DFT results

Crystal; Symmetry; Case; Functional; Remark; Result; observed
Mo2S8TaV; Pmm2, #25; shear strain of +3% between the [010] and [100] directions; r2SCAN+rVV10+SOC; -; computed band gap Eg 0.00 eV; -
Pr2Zn17; R-3m, #166; -; r2SCAN; -; "free-carrier plasma frequency 4.14 eV; rms Fermi velocity ⟨v_F²⟩^(1/2) 7.27 ×10⁵ m/s; bulk resistivity × electron mean free path 21.6 ×10⁻¹⁶ Ω m²; smallest intraband plasma frequency 4.09 eV; plasma frequency along the direction where it is highest 4.26 eV; resistivity–mean free path product along the best axis 21.0 ×10⁻¹⁶ Ω m²"; -
Sr0.5Pb0.5Sn0.75Ti0.25O3/La0.5Bi0.5In0.5Lu0.5O3 heterojunction, (001) orientation, at the in-plane lattice constant of Sr0.5Pb0.5Sn0.75Ti0.25O3; -; -; a dielectric-dependent hybrid+SOC; this method failed a lab check: barrier for electrons; conduction-band edge of La0.5Bi0.5In0.5Lu0.5O3 above that of Sr0.5Pb0.5Sn0.75Ti0.25O3 0.412 eV; -
AgN2Zr4; Cmcm, #63; -; r2SCAN; -; "Vzz(Ag) 9.30 ×10²¹ V/m²; electric field gradient asymmetry η at the silver nucleus 0.65; Vzz(N) 0.18 ×10²¹ V/m²; electric field gradient asymmetry η at the nitrogen nucleus 0.73; N quadrupolar coupling magnitude 0.089 MHz; highest NQR transition frequency for N 0.083 MHz"; -
S4Se2Sn2Zr; P3m1, #156; at 3 gigapascals; r2SCAN+D3(BJ); -; volume 22.1 Å³/atom; -
alpha-cristobalite germanium dioxide; P4_12_12, #92; -; r2SCAN; -; "shear modulus μ 26 GPa; Young's modulus E 54 GPa"; GeO2 (amorphous): shear modulus = 18.7 GPa (glass, listed for glass transition range), Young's modulus = 43 GPa
TiV4CrGa2; R3m; -; r2SCAN; -; "shear modulus μ 73 GPa; Young's modulus E 185 GPa"; -
F6KRh; R-3m, #166; -; r2SCAN; -; computed direct band gap 0.42 eV; -
Mn12N5Ti12; F-43m, #216; -; r2SCAN; -; heat of formation -0.73 eV/atom; -
Cs2H4Mg; I4/mmm, #139; hole-type charge carriers; HSE06+SOC; -; "peak relaxation-time-normalized power factor at 300 K 25 ×10¹⁰ W/(m K² s); peak relaxation-time-normalized power factor at 600 K 48 ×10¹⁰ W/(m K² s); peak relaxation-time-normalized power factor at 900 K 63 ×10¹⁰ W/(m K² s)"; -
InOF; P21/c; -; r2SCAN; -; "volumetric mass density 6.594 g/cm^3; average distance from each atom to its closest neighbor 2.134 Å; a-axis length 5.154 Å; b-axis lattice constant 5.381 Å; lattice constant c 5.472 Å; angle β between the conventional lattice vectors a and c 96.05 degrees"; InOF (Fddd): density = 6.6 g/cm³
ordered Hf0.5Zr0.5O2; Pc, #7; complex formed by the O self-interstitial and the O self-interstitial, ordered mixed crystal; HSE06; "the host may rearrange around O_i–O_i(+4); O_i–O_i(+4) may not be converged"; "metastable (3+/4+) transition level above the valence band 1.18 eV; metastable (3+/4+) transition level below the conduction band 4.41 eV"; -
TbCuS2; P21/c; at 300 K; r2SCAN; -; "κph ∥ a 1.9 W m⁻¹ K⁻¹; b-axis lattice thermal conductivity 2.3 W m⁻¹ K⁻¹; lattice thermal conductivity κl in the c direction 1.9 W m⁻¹ K⁻¹"; -
Ba2O6Os; P-3m1, #164; -; r2SCAN+D3(BJ); -; "softest optical mode frequency at q = 0 (negative if unstable) 97.63 cm⁻¹; one-third of the trace of the high-frequency dielectric tensor 5.486; n∞ (orientational average) 2.342"; -
Ba4BiOTe; Cmcm, #63; -; r2SCAN+rVV10; -; "O quadrupolar coupling magnitude 1.64 MHz; highest NQR transition frequency for O 0.492 MHz; Vzz(Te) -4.18 ×10²¹ V/m²; electric field gradient asymmetry η at the tellurium nucleus 0.72"; -
Al2Te3 (aluminum telluride); I4_1md, #109; -; PET-OMat-S (machine-learned potential); -; volume 36.9 Å³/atom; -
F7KNi2Rb2; I4/mmm, #139; 300 K; r2SCAN+U; -; "third-order force as a percentage of the second-order force for classical thermal displacements 24; four-phonon percentage of the total scattering rate of heat-carrying phonons 10; percentage contribution of tunneling to thermal conductivity 12"; -
CaGaIrZn; Amm2, #38; -; r2SCAN; -; resistivity–mean free path product along the worst axis 70.2 ×10⁻¹⁶ Ω m²; -
CrMn3W2; R-3m, #166; -; r2SCAN; -; "resistivity–mean free path product along the worst axis 12.3 ×10⁻¹⁶ Ω m²; charge-current spin polarization Pj -16 %"; -
RuSSe; P2_13, #198; -; r2SCAN; signs depend on the cell's orientation; SHG coefficient d14 -11.5 pm/V; -
Ag2CaS4Sn; I-42m, #121; -; r2SCAN+SOC; -; "undoped a-axis Seebeck coefficient at 900 K -496 uV/K; thermoelectric power of the undoped crystal parallel to the c axis at 900 K -612 uV/K"; -
Hf6InGa; P4/mmm; -; r2SCAN; -; "Hf 5d PDOS at EF (states/eV/Hf atom) 0.76; In 5s PDOS at EF (states/eV/In atom) 0.019; In 5p PDOS at EF (states/eV/In atom) 0.27; Ga 4s PDOS at EF (states/eV/Ga atom) 0.022; Ga 4p PDOS at EF (states/eV/Ga atom) 0.24"; -
PbFCl-type strontium fluorochloride; -; -; HSE06+D3; -; "c33 82.7 GPa; c44 30.4 GPa; c66 33.7 GPa"; C33 = 76.8 GPa (ultrasonic and Brillouin scattering), C44 = 28.7 GPa (ultrasonic and Brillouin scattering), C66 = 31.5 GPa (ultrasonic and Brillouin scattering)
Sr2MgCu3Sn4; P-4m2; -; r2SCAN; -; "n(Cu 3d) per atom summed over filled states 9.8; band center ε_3d − EF of occupied Cu states -3.03 eV; n(Sn 5s) per atom summed over filled states 1.6; band center ε_5s − EF of occupied Sn states -7.29 eV; n(Sn 5p) per atom summed over filled states 3.5; band center ε_5p − EF of occupied Sn states -2.38 eV"; -